Laboratory data

| composition | unit-cell volume [Å³], measured |
|---|---|
| RbCON4H (P-1, Z = 2, 298 K, diffraction) | 227.3 |
| CdSe (zincblende, F-43m, Z = 4, 300 K) | 224.8 |
| TbAl2Ge2 (P-3m1, Z = 1, powder, X-ray diffraction) | 103.6 |
| Pr3InO (Pm-3m, Z = 1, X-ray powder diffraction) | 122.1 |